DFT results

AuAsO4 [#9] / r²SCAN+rVV10 / average Bader volume per Au atom: 18.0 Å3 / average Bader volume per As atom: 8.4 Å3 / average Bader volume per O atom: 15.3 Å3
Ba2MgS2I2 [I4/mmm] / MGGAC / mh* (harmonic average over directions): 0.898 m_0
gallium monophosphide, Vac_P–N_P pair / HSE (remark: N_P–v_P can rearrange into a lower defect; v_P can rearrange into a lower defect) / binding energy Eb (N_P^{×} + Vac_P^{•••} → (N_P-Vac_P)^{•••}, isolated defects minus complex): 0.17 eV / binding energy Eb (N_P^{×} + Vac_P^{•} → (N_P-Vac_P)^{•}, isolated defects minus complex): 0.12 eV / binding energy Eb (N_P^{×} + Vac_P′ → (N_P-Vac_P)′, isolated defects minus complex): 0.21 eV
Ga2Al5P4Bi3 [#160] / r²SCAN / formation energy from the elements: -0.27 eV/atom
rock-salt hafnium(III) nitride [#225] / r²SCAN / average volume per atom: 11.6 Å3/atom [measured: volume = 11.53 Å³/atom (diffraction)]
amorphous Sb16Te43.7Se40.3 / a learned potential / density: 5.375 g/cm³ / number density: 30.232 atoms/nm³ / mean coordination number: 2.479
CsFeCr2O8 [P-3] / r²SCAN+U / EFG tensor eigenvalue Vzz for Cs: 1.31 ×10²¹ V/m² / Cs quadrupolar asymmetry parameter ηQ: 0.00 / absolute value of the nuclear quadrupole coupling constant of cesium: 0.109 MHz / Cs NQR frequency ν_NQR (highest line): 0.023 MHz / EFG tensor eigenvalue Vzz for Fe: -0.33 ×10²¹ V/m² / Fe quadrupolar asymmetry parameter ηQ: 0.03
C16H12Cl3FeN2O2 [#2] / r²SCAN+rVV10 / average volume per atom: 10.9 Å3/atom